Simulation summary

tetragonal Hf2AuGa2 (space group P4/mbm)
functional: r2SCAN
mean atomic volume: 17.9 A^3/atom

tetragonal LaIrGa3 (space group I4mm)
functional: PBEsol
electronic density of states near the Fermi level (within about 0.2 eV): 0.568 states/eV per atom
Voigt–Reuss–Hill shear modulus: 31.38 GPa
polycrystalline Young's modulus (Hill): 85.20 GPa
elastic constant C11: 135.8 GPa
elastic constant C12: 64.46 GPa
elastic constant C13: 87.53 GPa

film of I-42d MgSiAs2(110) on I-42d AgAlS2(110)
functional: r2SCAN+rVV10
reversible work per unit area to separate the interface into two free surfaces: 1.52 J m⁻²
minimum film–substrate interatomic distance: 2.21 angstrom
interface dipole barrier: -0.25 eV

tetragonal SrSnF4 (space group P4/nmm)
functional: r2SCAN and r2SCAN+rVV10
static dielectric constant: 22.3

tetragonal Ga2S3 (space group I41md), p-type conduction
functional: HSE06 + SOC
thermopower S with 1e+18 carriers/cm³ at 600 K: 688 μV K⁻¹
thermopower S with 1e+19 carriers/cm³ at 600 K: 490 μV K⁻¹
thermopower S with 1e+20 carriers/cm³ at 600 K: 296 μV K⁻¹
thermopower S with 1e+21 carriers/cm³ at 600 K: 123 μV K⁻¹

tetragonal BaPdAl3 (space group I4mm)
functional: r2SCAN
spectral reflectance R(λ) at 450 nm: 51 %
spectral reflectance R(λ) at 550 nm: 56 %
spectral reflectance R(λ) at 633 nm: 66 %
spectral reflectance R(λ) at 650 nm: 67 %

triclinic C8H8Br2CdN2S2 (space group P-1)
functional: r2SCAN+rVV10
pressure derivative of the band gap: -92.8 meV/GPa
computed band-gap deformation potential dE_g/d ln V: 1.20 eV
computed volume deformation potential of the minimum direct band gap: 0.98 eV
incompressibility K: 12.9 GPa

cubic Ba2AuSb (space group Fm-3m)
functional: HSE06 + SOC
undoped Seebeck coefficient α at 600 K (scattering rate ∝ DOS): -352 μV K⁻¹
undoped Seebeck coefficient α at 900 K (scattering rate ∝ DOS): -213 μV K⁻¹

orthorhombic Sc5Co2In4 (space group Pbam)
functional: r2SCAN
mean atomic volume: 19.7 A^3/atom

Nb5Ge3B (space group P63/mcm)
functional: r2SCAN
ω_p: 3.6 eV
⟨v_F²⟩^(1/2): 0.38 ×10⁶ m/s
density of states at the Fermi level for both spins: 0.51 per eV per atom
λ: 0.54
transport EPC parameter: 0.55
phonon energy at 50% of the integrated transport EPC strength λ_tr: 20 meV

I4/mmm K2HgO2(001) covered by Fm-3m CaS(100), lattice match 2
functional: r2SCAN+rVV10 with HSE06 band edges
band offset VBM(film) − VBM(substrate): 0.0225 eV
band offset CBM(film) − CBM(substrate): 0.131 eV

tetragonal LiYCr2O8 (space group I-4m2)
functional: r2SCAN
energy spacing of the two uppermost valence bands: 0.10 eV

chalcopyrite ZnGeP2 (space group I-42d)
functional: r2SCAN
density: 4.17 g cm⁻³
energy relative to competing phases: -42 meV/atom
cohesion energy: 3.32 eV/atom
experimental value: density = 4.17 g/cm³ (chalcopyrite)

orthorhombic CaNiGe2 (space group Cmcm)
functional: r2SCAN
density: 5.56 g cm⁻³
energy relative to competing phases: -12 meV/atom
cohesion energy: 4.19 eV/atom
density of states at the Fermi energy: 0.42 per eV per atom

rhombohedral Pd4Ag3Au (space group R-3m)
functional: SevenNet-l3i5 (machine-learned potential)
mean atomic volume: 16.6 A^3/atom

Al0.6875In0.3125P–In0.4375Al0.5Ga0.0625P heterointerface, coherently strained to (001)-oriented Al0.6875In0.3125P
functional: HSE06 + SOC
band offset CBM(second layer) − CBM(first layer): 0.107 eV
band offset VBM(first layer) − VBM(second layer): -0.103 eV
computed band gap of the first layer: 2.186 eV
computed band gap of the second layer: 2.190 eV

monoclinic BiAlTe3 (space group P21/m)
functional: r2SCAN+rVV10
m_e* along a: 0.14 m0
b-axis electron effective mass: 0.23 m0
effective mass of electrons along the crystallographic c axis: 4.2 m0

scheelite-type BaMoO4 (space group I41/a), (101)-oriented surface, top layer Ba, then O
functional: r2SCAN
surface formation energy: 0.54 J m⁻²

Ia-3 Lu2O3(110) covered by Pnma BaBr2(100)
functional: r2SCAN+rVV10 with HSE06 band edges
band offset VBM(film) − VBM(substrate): -0.648 eV
band offset CBM(film) − CBM(substrate): -1.17 eV

trigonal SrPtTeO6 (space group P312), T/K = 600
functional: r2SCAN
wavenumber below which modes carry 50% of the heat in a polycrystal with 100 nm grains: 79 cm⁻¹
wavenumber below which modes carry 90% of the heat in a polycrystal with 100 nm grains: 210 cm⁻¹

monoclinic YAgSn2S4 (space group P2/m)
functional: r2SCAN
single-crystal elastic constant C44: 38.0 GPa
single-crystal elastic constant C55: 35.0 GPa
single-crystal elastic constant C66: 21.0 GPa
single-crystal elastic constant C15: -12.3 GPa
single-crystal elastic constant C25: 7.5 GPa
single-crystal elastic constant C35: -5.3 GPa

orthorhombic W4Si3C (space group Fmm2)
functional: PBEsol
mean atomic volume: 13.6 A^3/atom

alpha-GeTe (space group R3m), under an applied pressure of 1.5 GPa
functional: mBEEF
mean atomic volume: 25.6 A^3/atom
experimental value: GeTe (Fm-3m) at ambient pressure: volume = 26.81 Å³/atom (diffraction)

monoclinic ordered Mg0.125Zn0.875O (space group Cm)
functional: HSE06
computed bandgap: 2.82 eV